With HISS, we obtain for a (100) slab of tetragonal nickel antimonate (space group P42/mnm) (7.0 Å film) a computed E_gap of 3.56 eV. When NiSb2O6 (tetragonal trirutile, P42/mnm) is measured, the band gap is 3.2 eV (powder, nanostructure, UV-vis absorption).